| crystal | symmetry | system | experiment | method | volume [Å³ per atom] |
|---|---|---|---|---|---|
| NaNCO | R3m | +1% biaxial strain in the (11-20) plane | unstrained NaNCO (R3m): volume = 13.93 Å³/atom (diffraction) | DFT-PBEsol | 14 |
| sodium beryllium phosphide NaBe<sub>4</sub>P<sub>3</sub> | R-3m | - | - | DFT-PBE | 14 |
| B2 RuTi | Pm-3m | +3% biaxial strain in the (110) plane | unstrained RuTi (Pm-3m): volume = 14.47 Å³/atom (diffraction) | DFT-PBE | 15 |
| TiMo | Cmmm | - | - | DFT-PBE | 16 |
| copper scandium gallium oxide Cu<sub>2</sub>ScGaO<sub>4</sub> | R-3m | 2 + 2 superlattice | - | DFT-r2SCAN | 12 |
| NiN<sub>2</sub>H<sub>6</sub>Br<sub>2</sub> | Imm2 | - | - | r²SCAN+rVV10 | 11 |
| copper iron diselenide (CuFeSe<sub>2</sub>) | I-42d | - | CuFeSe2 (P-42c): volume = 21.12 Å³/atom (diffraction) | r²SCAN+rVV10 | 21 |
| intermetallic Ti<sub>3</sub>W<sub>3</sub>Al<sub>2</sub> | R32 | - | - | DFT-PBE | 16 |
| Li2IrO4 | P2/c | - | - | DFT-r2SCAN | 10 |
| magnesium iron tin sulfide MgFe<sub>2</sub>SnS<sub>6</sub> | P-3m1 | - | - | DFT-r2SCAN | 22 |
| CdTi(BO3)2 | R-3 | - | - | DFT-r2SCAN | 10 |
| Bi<sub>3</sub>CaO<sub>4</sub>Te<sub>2</sub> | Cmcm | - | - | DFT-r2SCAN | 21 |
| intermetallic SrNa | Pm-3m | - | - | PBE+SOC | 44 |
| CaBi2O2F | P-3m1 | - | - | r²SCAN+rVV10 | 20 |
| TlTeO<sub>2</sub>F | Cm | - | - | r²SCAN+rVV10 | 19 |
| gallium aluminum nitride Ga<sub>2</sub>AlN<sub>3</sub> | P-3m1 | - | - | MACE-MPA-0 (machine-learned potential) | 9 |
| A15 IrV<sub>3</sub> | - | - | volume = 13.70 Å³/atom (diffraction) | BLYP | 14 |
| barium iron tungsten oxide Ba<sub>2</sub>FeWO<sub>6</sub> | P-6m2 | - | Ba2FeWO6 (I4/mmm): volume = 13.38 Å³/atom (diffraction) | r²SCAN+U | 14 |
| RbCu4S3 | P4/mmm | - | - | DFT-r2SCAN | 18 |
| magnesium selenite (MgSeO<sub>3</sub>) | P2<sub>1</sub>3 | - | - | DFT-PBE | 12 |
| SiB4P3 | P-43m | - | - | DFT-r2SCAN | 12 |
| zinc-blende BP | F-43m | -3% biaxial strain in the (111) plane | unstrained BP (F-43m): volume = 11.68 Å³/atom (diffraction) | PBE+D3(BJ) | 11 |
| palladium dihydride (PdH<sub>2</sub>) | Fm-3m | - | - | DFT-r2SCAN | 7 |
| titanium vanadium antimonide Ti<sub>5</sub>VSb<sub>2</sub> | P-4m2 | - | - | DFT-PBEsol | 17 |